Simulation summary

OFR2 predicts that daubréelite (Cr2FeS4) has a local spin moment on Fe of 2.98 μ_B and a local spin moment on Cr of 2.54 μ_B. In experiments on it, the ordered moment is 3.69 μB (for Fe, at 4 K, by neutron diffraction, on a powder) and the ordered moment is 2.9 μB (for Cr, at 4.2 K, by neutron diffraction, on a powder).
LAK predicts that rutile FeF2 has a local spin moment on Fe of 3.44 μ_B. Measurements on it find an ordered moment of 3.93 μB (rutile, single crystal, for Fe, high-energy nonresonant magnetic x-ray diffraction).